Crystal; Symmetry; System; experiment; Method; Mean atomic volume [Å^3/atom]
pyrochlore Ca2Ta2O7; -; -; volume = 12.67 Å³/atom (diffraction); hybrid DFT (HSE06); 13
CaB2O4; P-3c1; -; CaB2O4 (Pccn): volume = 10.35 Å³/atom (diffraction); DFT (r2SCAN); 20
ordered Hf0.5Ti0.5S3; Pm, No. 6; -; -; rVV10; 20
Ca3Al2GaSi2TaO14; C2, No. 5; -; -; SevenNet-0 (machine-learned potential); 12
NbPd4Zn5; P4/mmm, No. 123; -; -; DFT (r2SCAN); 14
NaLi5Te2F2; I4/mmm, No. 139; -; -; WC; 16
Hg4ZnSeTe4; R3m, No. 160; -; -; PET-OMAD-S (machine-learned potential); 32
SrHg3Ga; I4mm; +0.75% uniaxial strain along [100]; -; hybrid DFT (HSE06); 26
AuCuO; Cmcm, No. 63; -; -; SOGGA11; 16
SnGeSi2O8; Cmmm; -; -; DFT (r2SCAN); 9
BaTaO3; Pm-3m, No. 221; -; -; DFT-PBEsol; 14
RhPt8; I4/mmm, No. 139; +0.75% uniaxial strain along [001]; -; r2SCAN+SOC; 15
SrCaSc2O5; Pmc21; no spin; -; DFT (r2SCAN); 13
W2Co3Ag3; Amm2; at 2.5 GPa; -; SevenNet-l3i5 (machine-learned potential); 15
MgIn2Al; I-4m2, No. 119; -; -; DFT (r2SCAN); 22
InCu2Sb; P21/m, No. 11; -; -; DFT (r2SCAN); 18
Cs3Ca2CuCl9; C2/m, No. 12; -; -; r2SCAN+rVV10; 28
ordered AlSb0.5As0.5; P-4m2, No. 115; 3 + 3 superlattice; -; DFT (r2SCAN); 26
CaZn5As4; P-3m1; -; -; PET-MAD-S 1.6 (machine-learned potential); 20
Rb4PtO4; I4/m, No. 87; -; -; DFT (r2SCAN); 21
GeIn4STe6; P-3m1, No. 164; -; -; r2SCAN+rVV10; 29
Sr2CoWO6; P-1, No. 2; -; Sr2CoWO6 (P21/c): volume = 12.39 Å³/atom (diffraction); r2SCAN+U; 12
Pd3Ga2; I4/mmm, No. 139; -; -; DFT (r2SCAN); 15
Sn2S3; C2/m, No. 12; -; Sn2S3 (Pnma): volume = 23.34 Å³/atom (diffraction); DFT (LDA); 22